Sr$_{2}$SSe (P4/mmm, No. 123) by PBEsol => static dielectric constant 12
m-lanthanum orthoniobate by HSEsol => static dielectric constant 22; vs observed: static permittivity 19.3 (powder, microwave dielectric measurement)
Ba2SbAsO7 (Imma) by r²SCAN => static dielectric constant 22
SrCoRuO$_{6}$ (P312, No. 149) by r²SCAN+U and HSE06 => static dielectric constant 14
SrSb2SnO6 (R3), +4.5% uniaxial strain along [0001] by r²SCAN (remark: doubtful) => static dielectric constant 7
Na2WO2F4 (Pbcn) by r²SCAN => static dielectric constant 6
MgCdPbZnSe4 (I-4), +2% uniaxial strain along [110] by PBEsol => static dielectric constant 11
CuPS$_{3}$ (C2/m, No. 12) by r²SCAN => static dielectric constant 8
C$_{8}$H$_{7}$BrSe$_{2}$ (P$\bar{1}$, No. 2) by r²SCAN+D3(BJ)-ATM (remark: doubtful) => static dielectric constant 4
Sc3InAl2N6 (P3m1) by PBEsol => static dielectric constant 40
CoMoTeO6 (P21212) by r²SCAN+U+rVV10 and HSE06 => static dielectric constant 14; vs observed: static permittivity 10.07 (polycrystal, kHz capacitance)
Ga5P3As2 (Cm), at 3 GPa by PBEsol => static dielectric constant 13
Bi2GeO5 (Cm) by r²SCAN => static dielectric constant 21
BaLaCuSe$_{3}$ (Cmcm, No. 63) by r²SCAN and r²SCAN+rVV10 => static dielectric constant 14
MgZn2HgSSe3 (Pm) by PBEsol (remark: doubtful) => static dielectric constant 12
SrPb2S3 (P-3m1) by PBEsol (remark: doubtful) => static dielectric constant 44